For holmium, the first ionization energy is 581 kJ/mol.

For erbium, the first ionization energy is 589 kJ/mol.

What is the first ionization energy of thulium? It is 597 kJ/mol.

The first ionization energy of ytterbium is 603 kJ/mol.

Tables give the first ionization energy of lutetium as 524 kJ/mol.

The element hafnium has a first ionization energy of 659 kJ/mol.

What is the first ionization energy of tantalum? It is 728 kJ/mol.

What is the first ionization energy of tungsten? It is 759 kJ/mol.

In the gas phase, rhenium has a first ionization energy of 756 kJ/mol as a free atom.

For osmium, the first ionization energy is 814 kJ/mol.